Calculated properties

KCl, at 4 GPa by PBEsol → heat capacity C_p at 300 K 48.64 J/(mol K), 298.15 K entropy 72.68 J/(mol K); vs lab value: KCl (Fm-3m) at ambient pressure: heat capacity = 50.6 J/(mol K) (273 K), standard entropy = 82.6 J/(mol K) (298.15 K, evaluated compilation)
rock-salt ScSb by PBEsol → heat capacity C_p at 300 K 48.48 J/(mol K), 298.15 K entropy 70.24 J/(mol K)